First-principles data

According to r2SCAN, monoclinic Cu2MnSnSe2S2 (#5) (remark: without LO-TO splitting) has a top zone-centre optical mode of 320 1/cm.

According to GFN1-xTB (tight binding), tetragonal SnC5Si2 (#82) (remark: without LO-TO splitting) has a top zone-centre optical mode of 950 1/cm.

At the r2SCAN level, rhombohedral La2NiTe (#166) (remark: without LO-TO splitting) shows a top zone-centre optical mode of 141 1/cm.

According to PET-MAD-S 1.6 (machine-learned potential), Ag2HgGeSeTe3 (Cm) (remark: without LO-TO splitting) has a top zone-centre optical mode of 238 1/cm.

According to HSE06, tetragonal LaHgAsO (#129) (remark: without LO-TO splitting) has a top zone-centre optical mode of 388 1/cm.

At the r²SCAN+rVV10 level, MgZnTe2 (Pna21) (remark: without LO-TO splitting) shows a top zone-centre optical mode of 263 1/cm.

According to SevenNet-l3i5 (machine-learned potential), tetragonal neptunium (#129) (+3.6% biaxial strain in the (001) plane) (remark: without LO-TO splitting) has a top zone-centre optical mode of 116 1/cm.

At the r2SCAN level, Sr4As2BrI (R-3m) (remark: without LO-TO splitting) shows a top zone-centre optical mode of 187 1/cm.

At the MACE-MPA-0 (machine-learned potential) level, orthorhombic Cs2PdO2 (#36) (remark: without LO-TO splitting) shows a top zone-centre optical mode of 405 1/cm.

At the HSE06 level, tetragonal HfNbCN (#109) (remark: without LO-TO splitting) shows a top zone-centre optical mode of 660 1/cm.

According to PBEsol, trigonal SrInGa (#156) (remark: without LO-TO splitting) has a top zone-centre optical mode of 191 1/cm.

According to SevenNet-l3i5 (machine-learned potential), tetragonal CdBeZn2O4 (#121) (remark: without LO-TO splitting) has a top zone-centre optical mode of 671 1/cm.

According to optB88-vdW, Ti3Te2Se (R32) (remark: without LO-TO splitting) has a top zone-centre optical mode of 274 1/cm.

In the lab, LaNbO4 (C2/c) shows a highest zone-centre phonon of 803 cm⁻¹ (at room temperature, by Raman spectroscopy, on a polycrystal). At the r2SCAN level, LaNbO4 (I41/a) (remark: without LO-TO splitting) shows a top zone-centre optical mode of 807 1/cm.

According to PET-OMat-S (machine-learned potential), monoclinic Zn2Cd4Se3Te3 (#8) (remark: without LO-TO splitting) has a top zone-centre optical mode of 189 1/cm.

According to r2SCAN, tetragonal Sn3Ge5 (#115) (-1.5% biaxial strain in the (110) plane) (remark: without LO-TO splitting) has a top zone-centre optical mode of 262 1/cm.

According to PBEsol, monoclinic Ba2Ag5AsSe5S (#8) (remark: without LO-TO splitting) has a top zone-centre optical mode of 254 1/cm.

At the PBEsol level, tetragonal Sc3ZrCu2 (#123) (+2.4% biaxial strain in the (001) plane) (remark: without LO-TO splitting) shows a top zone-centre optical mode of 228 1/cm.

According to r2SCAN, SrCuTeO5 (C2/c) (remark: has imaginary modes; without LO-TO splitting) has a top zone-centre optical mode of 771 1/cm.

According to r²SCAN+rVV10, tetragonal Cu2InAlTe4 (#82) (remark: without LO-TO splitting) has a top zone-centre optical mode of 303 1/cm.

At the r2SCAN level, Ba4SnSiS8 (Pm) (remark: without LO-TO splitting) shows a top zone-centre optical mode of 519 1/cm.

According to SevenNet-l3i5 (machine-learned potential), Be5STe4 (R3m) (-1% biaxial strain in the (10-10) plane) (remark: without LO-TO splitting) has a top zone-centre optical mode of 536 1/cm.

At the r2SCAN level, tetragonal Ag2PtF6 (#136) (remark: has imaginary modes; without LO-TO splitting) shows a top zone-centre optical mode of 569 1/cm.

According to r2SCAN, monoclinic La3Si2O7Cl3 (#4) (remark: without LO-TO splitting) has a top zone-centre optical mode of 1067 1/cm.

According to HSE06, orthorhombic Mn4GaAl (#65) (remark: without LO-TO splitting) has a top zone-centre optical mode of 371 1/cm.

According to PET-OMat-S (machine-learned potential), orthorhombic MgPb2Zn3Te6 (#25) (remark: without LO-TO splitting) has a top zone-centre optical mode of 263 1/cm.

At the r2SCAN level, orthorhombic La2TiO5 (remark: without LO-TO splitting) shows a top zone-centre optical mode of 826 1/cm.

According to HSE06, hexagonal Au2C (#194) (remark: without LO-TO splitting) has a top zone-centre optical mode of 254 1/cm.

At the r2SCAN level, trigonal V2Ni (#164) (remark: without LO-TO splitting) shows a top zone-centre optical mode of 289 1/cm.

According to MACE-MPA-0 (machine-learned potential), trigonal RbCs5As2 (#156) (remark: without LO-TO splitting) has a top zone-centre optical mode of 83 1/cm.

According to r2SCAN, trigonal Ba3Rh2HfO9 (#164) (remark: without LO-TO splitting) has a top zone-centre optical mode of 776 1/cm.

At the PET-OMAD-S (machine-learned potential) level, rhombohedral Ga3Al2As4Sb (#160) (on the lattice of Ga3Al2P4Sb) (remark: without LO-TO splitting) shows a top zone-centre optical mode of 399 1/cm.